DFT results

Within PET-OMat-S (machine-learned potential), LiAlGe in P4/nmm (remark: without LO-TO splitting) is found to have a maximum zone-center phonon frequency (no LO-TO splitting) of 330 cm^-1. Within derived from perturbation theory for the dielectric response (r2SCAN), ZrV2O6F2 in C2/m is found to have a largest principal refractive index of 2.07 and a largest principal Born effective charge of Zr of 8.29 e. Within PBE, Zr3N4 in P6_3/m is found to have an E_form of -1.41 eV atom⁻¹. CaInBr3 in Cmcm was studied in DD-RSH-CAM with spin-orbit coupling, where its offset of the lowest direct gap above the band gap calculated with DD-RSH-CAM equals 0.28 eV. N2S3O2 in C2/c was studied in r2SCAN+D4, where its ρ equals 2.18 g/cc and its energy relative to competing phases equals 312 meV per atom. CsAgBrCl in P4/nmm was studied in r2SCAN+rVV10, where its ρ equals 4.47 g/cc, its energy relative to competing phases equals 16 meV per atom and its cohesive energy per atom equals 3.06 eV atom⁻¹. Within AM05, ScAu in R-3m is found to have a calculated bandgap energy of 0.00 eV. As measured, ScAu (CsCl type, Pm-3m) has a band gap of 0 eV (a metal, no gap). Within PBEsol, Ga2AlNAs2 in I-4m2 is found to have a single-crystal elastic constant C44 of 54.88 GPa, a Hill-averaged Poisson ratio of 0.282, an empirically predicted hardness HV of 6.972 GPa, a polycrystalline longitudinal sound velocity of 5.535 km s⁻¹, a vt (polycrystal) of 3.049 km s⁻¹ and a θD from elastic constants of 383.2 K. Within r2SCAN, BaFe2O4 in P6_322 is found to have an E_form of -2.15 eV atom⁻¹. B2O3-II was studied in r2SCAN+rVV10, where its atomic volume equals 7.4 A^3/atom. Experiment gives B2O3 (P3121) a volume of 9.05 Å³/atom (diffraction). Ta2VB4C in R-3m was studied in r2SCAN, where its magnetic moment per atom equals 0.00 μ_B/atom. Na5(CN2)2(N3) in I4/mmm was studied in r2SCAN, where its E_form equals -0.45 eV atom⁻¹. Within r2SCAN+rVV10, KCu6S2 in I4/mmm is found to have a signed spin polarisation of the current (majority +, minority −) of 0.0 %, a square root of the Fermi-surface average of v_F² of 6.16 10⁵ m/s, a lowest intraband plasma frequency over all polarization directions of 0.89 eV, a ρ0λ of 33.3 10⁻¹⁶ Ω m², a (ρλ)_min (best transport axis) of 23.1 10⁻¹⁶ Ω m² and a ρ × λ (worst-case axis) of 294.4 10⁻¹⁶ Ω m². Within SevenNet-l3i5 (machine-learned potential), BP in P-6m2 is found to have a relative energy vs. the sphalerite-type polymorph of 1447 meV per atom. Within PBE, Zr3Fe3Ga2Si in P-62m is found to have a ρ of 7.19 g/cc, an energy relative to competing phases of 55 meV per atom, a cohesive energy per atom of 5.30 eV atom⁻¹ and a density of states at the Fermi level of 0.57 per eV per atom. Within r2SCAN, calcite (CaCO3) (at 20 GPa) (remark: doubtful) is found to have a CBM effective mass of 1.62 m0. Within r2SCAN+rVV10, In4TeSe5 in Pm is found to have an electron density-of-states effective mass of 0.128 m0, a m*e along the lightest axis of 0.129 m0, a heaviest principal electron mass of 0.143 m0, an energy of the next band above the CBM at the same k-point, relative to the CBM of 0.57 eV, a hole density-of-states effective mass of 6.06 m0 and a hole effective mass in the lightest direction of 1.002 m0. Within r2SCAN, BaMgSbAs in P4/nmm is found to have a ρ of 5.03 g/cc, a cohesive energy per atom of 3.33 eV atom⁻¹ and a density of states at the Fermi level of 0.105 per eV per atom. Within PBEsol, Ge3Si in P-4m2 (+3% uniaxial strain along [001]) is found to have a bulk elastic modulus of 70 GPa. Ba2Mg in I4/mmm was studied in r2SCAN, where its E_form equals -0.04 eV atom⁻¹. TaIrRh2 in P4/mmm was studied in PET-OMAD-S (machine-learned potential), where its single-crystal elastic constant C44 equals 206.7 GPa, its Hill-averaged Poisson ratio equals 0.246, its polycrystalline longitudinal sound velocity equals 5.513 km s⁻¹, its vt (polycrystal) equals 3.199 km s⁻¹ and its θD from elastic constants equals 435.0 K. Within PET-OMAD-S (machine-learned potential), rock salt ScAs in Fm-3m (at 10 GPa) is found to have an atomic volume of 18.0 A^3/atom. In the lab, ScAs (Fm-3m) at ambient pressure shows a volume of 20.39 Å³/atom (diffraction). Rb5I3BrCl in R3m was studied in r2SCAN+rVV10, where its ρ equals 3.50 g/cc, its energy relative to competing phases equals 10 meV per atom and its cohesive energy per atom equals 3.00 eV atom⁻¹. half-Heusler TiPtGe in F-43m (at 12 GPa) was studied in PET-OMAD-S (machine-learned potential) (remark: without LO-TO splitting), where its maximum zone-center phonon frequency (no LO-TO splitting) equals 281 cm^-1. B3AlP4 in P3m1 was studied in PBEsol, where its atomic volume equals 13.4 A^3/atom. Within r2SCAN+rVV10, the (001) surface of Na2Sc3Au4 in I4/mmm is found to have an electron work function of 2.79 eV. Within r2SCAN, of the electrons alone, at long wavelengths, Ca2ScNbO6 in R3 is found to have an optical index n of 2.098 and an optical anisotropy Δn of 0.038. Within r2SCAN, Cr2SbO3(BO3) in R3 is found to have a ρ of 4.45 g/cc, an energy relative to competing phases of 52 meV per atom and a cohesive energy per atom of 5.45 eV atom⁻¹. Within r2SCAN, perovskite SrFeO3 is found to have a calculated bandgap energy of 0.00 eV. In the lab, SrFeO3 (Pm-3m) shows a band gap of 0.0 eV (film, ellipsometry). Within PET-OMAD-S (machine-learned potential), hexagonal diamond Si in P6_3/mmc (+1.6% uniaxial deformation along [11-20]) is found to have a strain energy of 1.903 meV per atom and a tension-positive uniaxial stress of 1.884 GPa. Li3Ga2 in R-3m was studied in PBE, where its ρ0λ along c equals 17.86 10⁻¹⁶ Ω m². BiHg2F5 in Amm2 was studied in optB86b-vdW, where its magnetic moment per atom equals 0.00 μ_B/atom.